Simulation summary

Compound, Space group, System, Method, Result, experiment
C49 TiSi2, Cmcm, spin-orbit: if heavy, r2SCAN with the coupling to phonons, Sommerfeld constant from r2SCAN with any spin-orbit coupling correction included 2.15 mJ/(mol K²), "TiSi2 (Fddd): Sommerfeld coefficient 3.36 mJ/(mol K²) (from 1.6 to 22 K, from the heat capacity, on a single crystal)"
NiAs, "P-6m2, #187", -, r2SCAN, E_above_hull 81 meV per atom; E_coh per atom 3.98 eV/atom; electronic density of states at the Fermi level N(E_F) 0.56 per eV per atom; band value of the electronic specific heat coefficient 2.66 mJ/(mol K²); theoretical density 7.75 g cm⁻³, "NiAs (nickeline, P63/mmc): density 7.78 g/cm³ (from specific gravity)"
CsTlInH, "Imm2, #44", -, r2SCAN+rVV10, E_above_hull 65 meV per atom; E_coh per atom 2.19 eV/atom; electronic density of states at the Fermi level N(E_F) 0.27 per eV per atom; band value of the electronic specific heat coefficient 2.56 mJ/(mol K²); theoretical density 6.67 g cm⁻³; heat of formation with spin-orbit effects included -0.169 eV/atom, -
SrAuAs, "P6₃/mmc, #194", -, r2SCAN, S_298.15 133.32 J/(mol K), -